Calculated properties

1. Ni3PtO6 (P21/c): HSE theoretical gap of one spin 2.68 eV
2. LaAg3P2S8 (C2/c), As_S, 8f (0.13, 0.05, 0.02), growth conditions giving the lowest defect formation energy: r2SCAN with HSE06 band edges formation energy with Fermi level in mid gap 0.89 eV
3. Ba4Cr2NbS9 (P321): r2SCAN shifted to the HSE06 gap theoretical onset above band gap 0.87 eV, direct absorption at 589 nm 0.37 per μm, efficiency of an ideal solar cell 0.5 μm thick by direct absorption 14.4 %
4. P42/mnm GeO2(101) on I41/a SrMoO4(101): r2SCAN+rVV10 work of separation 0.63 J/m², shortest distance across 1.89 Å, interface dipole 1.60 eV
5. Ca4CuAg3Co2O4S4 (C222): GGA-PBEsol spin polarisation near the Fermi level -74.31 %
6. AuTe2Br (Cm): r2SCAN+rVV10 states at the Fermi level 0.067 per eV per atom
7. Mg2Si2As3P (C2), Si_Mg: HSE transition level above valence band (+2/+1) 1.16 eV, transition level below conduction band (+2/+1) 0.68 eV, transition level above valence band (+1/0) 1.37 eV, transition level below conduction band (+1/0) 0.47 eV
8. CsAcSSe (R3m): r²SCAN static permittivity 10.9
9. TlCeCoS3 (P21/m): HSE theoretical band gap 1.51 eV
10. Na7Co2O6 (Cc): r2SCAN+U volume 14.2 Å³ per atom [measured: Na7Co2O6 (C2/c): volume 14.47 Å³/atom (diffraction)]
11. zirconium disulphide (Fd-3m): r²SCAN bulk modulus 44 GPa [measured: ZrS2 (P-3m1): bulk modulus 32.7 GPa (powder, synchrotron XRD without pressure medium)]
12. wurtsalt ZnZrN2: r²SCAN shear modulus 88.9 GPa, Young's modulus 231 GPa, Poisson ratio 0.30, density 6.24 g/cm³, hydrostatic bulk modulus 193 GPa, universal anisotropy index 0.86
13. Ca3(BO3)2 (R-3c), holes: HSE06+SOC Seebeck coefficient at 600 K (doping 1e+18 per cm³) 736 μV/K, Seebeck coefficient at 600 K (doping 1e+19 per cm³) 538 μV/K, Seebeck coefficient at 600 K (doping 1e+20 per cm³) 341 μV/K, Seebeck coefficient at 600 K (doping 1e+21 per cm³) 152 μV/K
14. MnRhAsO (P4/nmm), neutral V_Mn, 32-atom simulation cell: PBEsol+DMFT largest lasting moment of a d shell in the paramagnet 4.662 μB, largest instantaneous moment of a d shell 4.698 μB
15. CsRb2Ag3Sb2 (R-3m), 121Sb Mössbauer spectrum: r2SCAN+rVV10 isomer shift against InSb (Sb) 0.90 mm/s, quadrupole coupling (Sb) -2.57 mm/s, field gradient Vzz (Sb) 5.87 ×10²¹ V/m², field gradient's asymmetry (Sb) 0.00
16. BaCuP (P63/mmc): GGA-PBEsol elastic constant C33 105.5 GPa, elastic constant C44 39.31 GPa, Poisson's ratio (Hill average) 0.250, longitudinal speed of sound in a polycrystal 4.582 km/s, transverse speed of sound in a polycrystal 2.645 km/s, elastic Debye temperature 310.0 K
17. ScZrMoO6 (P42nm), calculated at 600 K: r2SCAN+U cubic forces at classical thermal displacements percent of harmonic 21, four phonon percent of heat carrying phonons scattering 17, tunnelling percent of conductivity 32
18. WSi2N4 on Mo0.25W0.75S2: r2SCAN+rVV10 binding energy 20.49 meV/Å², spacing 3.36 Å, interface dipole -0.114 eV
19. HfZr2NiRh2In3 (Amm2): r²SCAN unscreened plasma energy of free electrons 2.62 eV, least unscreened plasma energy over polarisations 1.34 eV, lowest plasmon 13.88 eV, sunlight absorbed by an opaque piece 45 %, daylight through a 10 nm film 18 %, width of hyperbolic range 0.08 eV
20. Cd4TeSeS2 (I-42m), calculated at 300 K: r2SCAN+rVV10 lattice thermal conductivity within one 100 nm grain (a) 2.3 W/(m K), lattice thermal conductivity within one 100 nm grain (b) 2.3 W/(m K), lattice thermal conductivity within one 100 nm grain (c) 1.8 W/(m K)
21. C20H20N4 (P-1): r2SCAN+rVV10 shifted to the HSE06 gap refractive index at long wavelengths 1.76, electronic permittivity 3.09, refractive index at 589 nm 1.80, birefringence at long wavelengths 0.383, birefringence at 589 nm 0.433, Abbe number 24
22. HfTe (Pnma): r²SCAN energy of formation -0.75 eV per atom
23. Y4BiSeS2 (P2/m): r²SCAN resistivity times mean free path along worst axis 39.9 ×10⁻¹⁶ Ω m²
24. Zr2Co4MgZn (Amm2): HSE density of states within about 0.2 eV of the Fermi level 0.144 states/eV per atom